Cr2TeO6 (P42/mnm, 18 atoms per cell, diffraction) by measurement -> unit-cell volume 186 Å³
Cu2WSe4 (I-42m, 14 atoms per cell, powder XRD) by measurement -> unit-cell volume 330 Å³
Zr2SN2 (P-3m1, Z = 1, powder, diffraction) by measurement -> unit-cell volume 72 Å³
Zr (alpha, close-packed hexagonal, P63/mmc, 2 atoms per cell) by measurement -> unit-cell volume 47 Å³
PrMg (Pm-3m, 2 atoms per cell, diffraction) by measurement -> unit-cell volume 59 Å³
Rb2Ca2S3O12 (P213, 76 atoms per cell, 293 K, diffraction) by measurement -> unit-cell volume 1180 Å³
Th (fcc, Fm-3m, 4 atoms per cell) by measurement -> unit-cell volume 129 Å³
FeSi (cubic, P213, 8 atoms per cell) by measurement -> unit-cell volume 90 Å³
Na2Ta4O11 (hexagonal, R-3c, hexagonal axes, Z = 6) by measurement -> unit-cell volume 1220 Å³
Nb3Ge (cubic, Pm-3n, Z = 2, X-ray diffraction) by measurement -> unit-cell volume 138 Å³
CdSe (wurtzite, P63mc, 4 atoms per cell) by measurement -> unit-cell volume 112 Å³
C5H7NO2 (P-1, Z = 2, 100 K, diffraction) by measurement -> unit-cell volume 267 Å³
LaCl3 (P63/m, 8 atoms per cell) by measurement -> unit-cell volume 212 Å³
CsMnCl3 (CsMnCl3-I, rhombohedral, R3m, hexagonal axes, Z = 9, single crystal, X-ray diffraction) by measurement -> unit-cell volume 1260 Å³
RbAg5S3 (P-62c, Z = 6, 296 K, diffraction) by measurement -> unit-cell volume 1230 Å³
MgTiO3 (ilmenite-type rhombohedral, R-3, hexagonal axes, Z = 6, powder XRD) by measurement -> unit-cell volume 308 Å³